Formula	Space group	Case	Functional	Remark	E_vac − E_CBM [eV]	measured
Ga₂Al₂SiO₈ (001)	C2/m, no. 12	slab thickness = 15.0 Å	GGA-PBEsol	-	5.1	-
MgZnSe₂ (11-20)	P3m1, no. 156	slab thickness = 8.3 Å	PBEsol+D3(BJ)	-	3.8	-
ScInN₂ (110)	P4/mmm, no. 123	slab thickness = 9.1 Å	GGA-PBEsol	-	3.8	-
Pb₃Se₂Te (001)	Immm, no. 71	slab thickness = 13.2 Å	LAK	-	3.4	-
MgZnO₂ (10-10)	R-3m, no. 166	slab thickness = 5.3 Å	GGA-PBE	-	3.8	-
zinc tungstate (001)	P2/c, no. 13	slab thickness = 10.0 Å	RPBE	-	4.3	-
zinc silicon nitride (11-20)	R3m, no. 160	slab thickness = 6.1 Å	optB88-vdW	-	4.4	-
anatase-type ZrO2	I41/amd	(001) surface, 5.3 Å film	HSE06@PBE	-	1.5	ZrO2 (phase not stated): surface electron affinity 2.07 eV
baddeleyite-type hafnium oxide (001)	-	slab thickness = 5.2 Å	GGA-PBEsol	-	2.9	HfO2 (phase not stated): surface electron affinity 2.7 eV
germanium disulfide	-	neutral point defect V_Ge in a sheet, supercell size: 36 atoms	GGA-PBE	-	5.3	-
WSSe	-	two-dimensional (2D) nanosheet	GGA-PBEsol	doubtful	3.3	-
Ag₃Br₂I (110)	I4/mmm, no. 139	slab thickness = 11.6 Å	PBE+D3	-	3.9	-
tin disulfide	-	two-dimensional (2D) nanosheet, bilayer, parallel stacking, S over S	LDA	-	5.6	-
Sn₂S₃Se	Pmc2₁, no. 26	two-dimensional (2D) nanosheet, number of layers: 1	PBE+D3(BJ)	doubtful	5.3	-
AlVC₂ (10-10)	P6₃mc, no. 186	slab thickness = 14.3 Å	GGA-PBEsol	-	5.2	-
GeBiSbTe4	-	sheet	HSE	doubtful	4.9	-
Al2O3	Pnnm	(010) surface, 19.4 Å film	GGA-PBEsol	-	4.3	Al2O3 (phase not stated): surface electron affinity 1.92 eV
Mg3ZnO4	P3m1	(11-20) surface, 8.2 Å film	WC	-	3.0	-
Ga5As4Sb	R3m	(11-20) surface, 4.1 Å film	WC	-	3.6	-
Ca₂SeTe (11-20)	R-3m, no. 166	slab thickness = 4.4 Å	LDA	-	2.2	-
epsilon-indium monoselenide	-	two-dimensional (2D) nanosheet, thickness of 3 layers	HSE06@PBE	-	4.5	InSe (layered, R3m): surface electron affinity 4.45 eV (few layers)
MoTe2	-	sheet	GGA-PBE	-	3.7	-
boron nitride	-	point defect Si_N in a sheet, 1-in-16 replacement	GGA-PBE	doubtful	4.5	-
Ge₃H	-	two-dimensional (2D) nanosheet, Cl substitution at the outermost H sites	revPBE	-	5.6	-